{"compound": "B1 ClLi", "method": "PET-OMAD-S (machine-learned potential)", "directionally averaged linear coefficient of thermal expansion (CTE) at 300 K [×10⁻⁶ K⁻¹]": 46.58, "Grüneisen parameter at 300 K": 2.072, "Cp at 300 K [J/(mol K)]": 49.94, "standard entropy at 298.15 K [J/(mol K)]": 58.06, "observed": "linear thermal expansion coefficient 43.8 10⁻⁶/K (293 K), Grüneisen parameter 1.69 (NaCl structure, 298 K, thermodynamic), heat capacity 48 J/(mol K) (298.15 K, evaluated compilation), standard entropy 59 J/(mol K) (298 K)"}
{"compound": "LiCu2Al", "space_group": "Fm-3m", "method": "LDA", "lowest ω_opt(Γ) (< 0 if imaginary) [1/cm]": 136.9, "directionally averaged linear coefficient of thermal expansion (CTE) at 300 K [×10⁻⁶ K⁻¹]": 16.85, "Grüneisen parameter at 300 K": 1.763, "Cp at 300 K [J/(mol K)]": 90.12, "standard entropy at 298.15 K [J/(mol K)]": 109.84}
{"compound": "monoclinic BCTh", "space_group": "No. 12", "method": "PET-MAD, harmonic, at constant volume, on a structure that the potential relaxed and DFT didn't", "harmonic heat capacity at 298 K by a learned potential [J/(mol K)]": 55.5}
{"compound": "tetragonal CuLi", "space_group": "No. 123", "method": "GGA-PBEsol", "directionally averaged linear coefficient of thermal expansion (CTE) at 300 K [×10⁻⁶ K⁻¹]": 23.41, "Grüneisen parameter at 300 K": 1.430, "Cp at 300 K [J/(mol K)]": 45.40, "standard entropy at 298.15 K [J/(mol K)]": 54.04}
{"compound": "orthorhombic B₆CeFeTc", "space_group": "No. 44", "method": "PET-OMat, quasi-harmonic to first order, at constant pressure, on a structure that the potential relaxed and DFT didn't", "molar heat capacity Cp at 300 K using a machine-learning force field [J/(mol K)]": 153.0}
{"compound": "rhombohedral N₂ScY", "space_group": "No. 160", "method": "PET-OMAD-S (machine-learned potential)", "lowest ω_opt(Γ) (< 0 if imaginary) [1/cm]": 118.1, "directionally averaged linear coefficient of thermal expansion (CTE) at 300 K [×10⁻⁶ K⁻¹]": 3.239, "Grüneisen parameter at 300 K": 0.602, "Cp at 300 K [J/(mol K)]": 78.60, "standard entropy at 298.15 K [J/(mol K)]": 77.36}
{"compound": "rutile-type O₂Os", "method": "PET-OMAD-S (machine-learned potential)", "lowest ω_opt(Γ) (< 0 if imaginary) [1/cm]": 155.2, "directionally averaged linear coefficient of thermal expansion (CTE) at 300 K [×10⁻⁶ K⁻¹]": 2.361, "Grüneisen parameter at 300 K": 0.700, "Cp at 300 K [J/(mol K)]": 54.24, "standard entropy at 298.15 K [J/(mol K)]": 52.68, "observed": "linear thermal expansion coefficient 2.1 10⁻⁶/K (rutile, in the basal plane, 298 K), heat capacity 13.646 cal/(mol K) (298 K), standard entropy 51.88 J/(mol K) (tetragonal, 298 K)"}
{"compound": "hexagonal BaSn₅", "space_group": "No. 191", "method": "r2SCAN, harmonic, at constant volume", "harmonic heat capacity CV at 298 K (r2SCAN) [J/(mol K)]": 147.6}
{"compound": "trigonal Al₂InN₃", "space_group": "No. 156", "method": "PET-OMAD-S (machine-learned potential)", "standard entropy at 298.15 K [J/(mol K)]": 89.28}
{"compound": "zinc-blende GaSb", "method": "GGA-PBEsol", "directionally averaged linear coefficient of thermal expansion (CTE) at 300 K [×10⁻⁶ K⁻¹]": 6.448, "Grüneisen parameter at 300 K": 0.727, "Cp at 300 K [J/(mol K)]": 47.80, "standard entropy at 298.15 K [J/(mol K)]": 77.32, "observed": "linear thermal expansion coefficient 6.02 10⁻⁶/K (zincblende, 300 K), Grüneisen parameter 0.75 (high-temperature value, thermal expansion), heat capacity 11.6 cal/(mol K) (298 K, calorimetry), standard entropy 18.18 cal/(mol K) (298.15 K)"}
{"compound": "tetragonal ordered GaAs₀.₇₅Sb₀.₂₅", "space_group": "No. 121", "method": "GGA-PBEsol", "lowest ω_opt(Γ) (< 0 if imaginary) [1/cm]": 65.91, "directionally averaged linear coefficient of thermal expansion (CTE) at 300 K [×10⁻⁶ K⁻¹]": 5.926, "Grüneisen parameter at 300 K": 0.705, "Cp at 300 K [J/(mol K)]": 47.00, "standard entropy at 298.15 K [J/(mol K)]": 69.54}
{"compound": "tetragonal HgN₂Se₂Th₂", "space_group": "No. 137", "system": "temperature: 300", "method": "self-consistent phonons (a learned potential corrected by r2SCAN, on DFT's structure as the potential relaxed it when warm)", "SCPH phonon free energy at 300 K using a machine-learned potential corrected to r2SCAN [meV per atom]": -20.5, "SCPH vibrational entropy S_vib at 300 K (r2SCAN-corrected potential) [J/(mol K)]": 243.6, "lowest temperature of dynamical stability from SCPH with an r2SCAN-corrected MLIP [K]": 0.0}